First-principles data

compound	symmetry	measured	functional	energy of formation [eV/atom]
orthorhombic CsFe2O3(OH)	Ama2	-	PBE	-1.36
rhombohedral Bi3TeBr7	R3m	-	HSE06+D3	-0.67
pyrochlore yttrium dititanate	Fd-3m	formation enthalpy -3870 kJ/mol, or -3.65 eV/atom (powder, 298.15 K, oxide melt solution calorimetry)	r2SCAN	-3.65
half-Heusler TiRuSb	-	-	r²SCAN+rVV10	-0.53
orthorhombic Bi2HgSe4	Cmc2_1	-	r²SCAN+rVV10	-0.39
monoclinic NaCuV2O6	C2/c	-	r2SCAN	-2.21
hexagonal LaPd2	P6/mmm	-	r²SCAN+SOC	-0.78
orthorhombic indium oxide hydroxide	Pmn2_1	-	r2SCAN	-1.57
rhombohedral HfWVC2	R3m	-	r2SCAN	-0.52
cubic rubidium hexafluorogermanate	Fm-3m	-	r2SCAN	-3.01
rhombohedral MgTcO3	R-3	-	r2SCAN	-2.18
scheelite-type PbWO4	I41/a	formation enthalpy -1121 kJ/mol, or -1.937 eV/atom (298 K, Kubaschewski's thermochemical tables)	PBEsol	-1.95